Computed values

At the r2SCAN+rVV10 level, P-3m1 Ge2Sb2Te5(0001) on R-3m RbLuSe2(0001) shows a work of separation W<sub>sep</sub> of 0.30 J/m², a minimum atom–atom distance between film and substrate of 3.80 Å and an interfacial dipole shift of 2.54 eV.
At the rev-vdW-DF2 level, monoclinic Pt<sub>3</sub>Ta (P2<sub>1</sub>/m) shows an average volume per atom of 15.7 Å3/atom. In the lab, it shows a volume of 15.35 Å³/atom (diffraction).
According to r2SCAN shifted to the HSE06 gap, trigonal ScZnAgF<sub>6</sub> (P-31c) has a direct absorption edge (α = 1 μm⁻¹) of 5.57 eV, a theoretical absorption onset relative to the band gap of 0.82 eV, a direct absorption edge (α = 10 μm⁻¹) of 6.40 eV, an α<sub>direct</sub> at λ = 589 nm of 0.00 per μm and an ideal solar cell efficiency η (thickness L = 0.5 μm, direct absorption) of 0.0 %.
At the r2SCAN level, SmBi2O4Br (P4/mmm) shows an average Bader volume of Sm of 14.7 Å³, an average Bader volume of Bi of 20.4 Å³, an average Bader volume of O of 13.5 Å³ and an average Bader volume of Br of 33.3 Å³.
At the r2SCAN level, monoclinic CoNb<sub>2</sub>Si<sub>2</sub> (C2/m) shows a Drude plasma energy ħΩ_p of 1.86 eV, an rms electron group velocity at E<sub>F</sub> of 2.58 ×10⁵ m/s, a resistivity–mean free path product (ρλ) of 38.8 ×10⁻¹⁶ Ω m², a lowest plasma frequency ω<sub>p</sub> of 1.63 eV, a Drude plasma energy (maximum over directions) of 2.17 eV and a best-axis ρλ of 28.8 ×10⁻¹⁶ Ω m².
At the r2SCAN shifted to the HSE06 gap level, monoclinic Ba(ClO<sub>3</sub>)<sub>2</sub>·H<sub>2</sub>O (C2/c) shows a n(0) of 1.65, an electronic part of the relative permittivity (ε<sub>el</sub>) of 2.71, a real refractive index (589 nm) of 1.66, a long-wavelength birefringence of 0.099, a refractive-index anisotropy at 589 nm of 0.104 and a V-number of 59. In experiments on Ba(ClO3)2·H2O (C2/c), the refractive index is 1.577 (monoclinic, anisotropic crystal).
According to r2SCAN+U, tetragonal CrGaGeO<sub>6</sub> (P4<sub>2</sub>nm) has a phonon contribution to the Helmholtz free energy (T = 50 K) of 77 meV atom⁻¹, a phonon contribution to the Helmholtz free energy (T = 100 K) of 76 meV atom⁻¹, a phonon contribution to the Helmholtz free energy (T = 200 K) of 70 meV atom⁻¹, a phonon contribution to the Helmholtz free energy (T = 298 K) of 58 meV atom⁻¹, a phonon contribution to the Helmholtz free energy (T = 600 K) of -14 meV atom⁻¹ and a phonon contribution to the Helmholtz free energy (T = 1000 K) of -163 meV atom⁻¹.
According to r2SCAN + spin-orbit coupling, rhombohedral Ag<sub>3</sub>YS<sub>3</sub> (R-3) has an intrinsic a-axis conductivity normalised by the relaxation time τ at 900 K of 0.00013 ×10¹⁸ per Ω m s and an undoped electrical conductivity over relaxation time along the c axis at 900 K of 0.00032 ×10¹⁸ per Ω m s.
At the r2SCAN level, monoclinic Mg<sub>2</sub>Sr<sub>2</sub>SiGe (P2<sub>1</sub>/m) shows an E<sub>form</sub> of -0.56 eV per atom.
According to r2SCAN+rVV10, rhombohedral PuKS<sub>2</sub> (R-3m) has a net magnetization of 1.25 μB per atom.
At the r2SCAN level, orthorhombic CuY<sub>3</sub>N (Cmcm) shows a magnetic moment on the copper atom of 0.04 Bohr magnetons.
At the PBEsol level, cubic MoLaRa<sub>2</sub>O<sub>6</sub> (Fm-3m) ((001) plane strained biaxially by -0.5%) shows a lowest zone-center optical phonon frequency (negative if imaginary) of -56.86 cm⁻¹.
According to r2SCAN, ScVSn (P4/nmm) has an average Bader volume of Sc of 12.7 Å³, an average Bader volume of V of 15.5 Å³ and an average Bader volume of Sn of 33.5 Å³.
At the r2SCAN level, cubic AlTa<sub>3</sub> (Pm-3n) shows an electric field gradient V<sub>zz</sub> at Ta of 22.4 ×10²¹ V/m², a (V<sub>xx</sub> − V<sub>yy</sub>)/V<sub>zz</sub> at the Ta site of 0.00, a magnitude of the Ta quadrupole coupling constant of 1713 MHz, a highest Ta NQR frequency of 367 MHz and an electric field gradient V<sub>zz</sub> at Al of 0.00 ×10²¹ V/m².
According to r2SCAN shifted to the HSE06 gap, triclinic MgCd<sub>2</sub>P<sub>2</sub>O<sub>8</sub> (P-1) has a direct absorption edge (α = 1 μm⁻¹) of 5.59 eV, a theoretical absorption onset relative to the band gap of 0.74 eV, a direct absorption edge (α = 10 μm⁻¹) of 6.58 eV, an α<sub>direct</sub> at λ = 589 nm of 0.00 per μm and an ideal solar cell efficiency η (thickness L = 0.5 μm, direct absorption) of 0.0 %.
According to r2SCAN+rVV10, the (110) face of monoclinic ErNaCl<sub>4</sub> (P2/c) (outermost layer Cl, subsurface Cl) (remark: 4f levels left out) has an occupied surface-state energy relative to the VBM of 0.61 eV and a direction-averaged surface stress (tensile positive) of 0.1 N/m.
At the HSE06 level, the (10-10) surface of La2Rh3Ge (P63/mmc) (4.9 Å film) (remark: doubtful: it includes the strain energy of another functional's geometry) shows a surface energy per unit area of 1.26 J/m².
According to r2SCAN, the 193Ir Mössbauer spectrum of orthorhombic IrRh<sub>5</sub>Y<sub>6</sub> (Cmmm) has an isomer shift (IS) at the Ir site relative to Ir metal of 1.81 mm/s.
At the r2SCAN level, rhombohedral Zn<sub>6</sub>O<sub>11</sub>B<sub>3</sub>H (R3c) shows an electron effective mass in the ab plane of 0.46 m_0 and a m<sub>e</sub>* along c of 0.44 m_0.
According to r2SCAN+rVV10, orthorhombic Sn<sub>2</sub>Ba<sub>5</sub>As<sub>6</sub> (Pbam) has a m<sub>h</sub>* along c of 0.21 m_0, an effective mass of holes in the a direction of 3.1 m_0 and a hole effective mass along b of 3.2 m_0.
At the r2SCAN level, rhombohedral InRu<sub>4</sub>Sc<sub>3</sub> (R-3m) shows an imaginary part of the dielectric constant due to interband transitions at 0.5 eV of 146, an imaginary part of the dielectric constant due to interband transitions at 0.75 eV of 76, an imaginary part of the dielectric constant due to interband transitions at 1 eV of 39, an imaginary part of the dielectric constant due to interband transitions at 1.25 eV of 20, an imaginary part of the dielectric constant due to interband transitions at 1.5 eV of 12 and an imaginary part of the dielectric constant due to interband transitions at 2 eV of 8.7.
At the r2SCAN+U level, monoclinic Al<sub>7</sub>Cu<sub>4</sub>LuO<sub>16</sub> (P2/m) shows a density of 5.27 g cm⁻³ and a formation energy ΔE<sub>cp</sub> relative to the most competing phases of 108 meV atom⁻¹.
At the r2SCAN level, tetragonal Al<sub>2</sub>Ni<sub>3</sub>Mg (P4/mmm) shows an average Bader volume of Mg of 5.5 Å³, an average Bader volume of Ni of 19.2 Å³ and an average Bader volume of Al of 5.7 Å³.
At the r2SCAN+rVV10 level, ZnGaSnSb3 (Imm2) shows an average Bader volume of Zn of 18.7 Å³, an average Bader volume of Ga of 21.2 Å³, an average Bader volume of Sn of 30.3 Å³ and an average Bader volume of Sb of 37.2 Å³.